[experimental] FeCl2 (lawrencite, R-3m, hexagonal axes, Z = 3): conventional cell volume = 194.2 Å³, or 21.58 Å³ per atom
[experimental] RbAuS (Cmcm, Z = 4, diffraction): conventional cell volume = 355.5 Å³, or 29.63 Å³ per atom
[experimental] Y (β, bcc, Im-3m, 2 atoms per cell, high-temperature phase, above 1479 C): conventional cell volume = 67.92 Å³, or 33.96 Å³ per atom
[experimental] HfBe2 (AlB2 type, P6/mmm, 3 atoms per cell, X-ray diffraction): conventional cell volume = 39.2 Å³, or 13.07 Å³ per atom
[experimental] MnV2TeO7 (P-1, 22 atoms per cell, 295 K, diffraction): conventional cell volume = 286.4 Å³, or 13.02 Å³ per atom
[experimental] Rb4P3Pd3S12 (Pm-3n, 44 atoms per cell, diffraction): conventional cell volume = 1730 Å³, or 39.31 Å³ per atom
[experimental] Ba3GeO (orthorhombic inverse perovskite, Pnma, 20 atoms per cell, ceramic, 300 K, powder XRD): conventional cell volume = 615.9 Å³, or 30.79 Å³ per atom
[experimental] Ta (P-421m, 30 atoms per cell, 295 K, diffraction): conventional cell volume = 553.3 Å³, or 18.44 Å³ per atom
[experimental] Ba3Tm4O9 (R3, hexagonal axes, Z = 3, diffraction): conventional cell volume = 792.6 Å³, or 16.51 Å³ per atom
[experimental] Ca2CoSi2O7 (P-421m, Z = 2, diffraction): conventional cell volume = 307.1 Å³, or 12.80 Å³ per atom
[experimental] K2FeP2S6 (P21/c, Z = 2, diffraction): conventional cell volume = 534.3 Å³, or 24.28 Å³ per atom
[experimental] TmAu2 (MoSi2 type, I4/mmm, 6 atoms per cell): conventional cell volume = 118.4 Å³, or 19.74 Å³ per atom
[experimental] YVO4 (I41/amd, Z = 4, 295 K, powder XRD): conventional cell volume = 318.4 Å³, or 13.27 Å³ per atom
[experimental] Gd (hcp, P63/mmc, 2 atoms per cell): conventional cell volume = 66.12 Å³, or 33.06 Å³ per atom
[experimental] CaAuGa (Pnma, 12 atoms per cell, X-ray diffraction): conventional cell volume = 255.8 Å³, or 21.31 Å³ per atom
[experimental] Al3FeSiBO9 (Pnma, 60 atoms per cell, diffraction): conventional cell volume = 661 Å³, or 11.02 Å³ per atom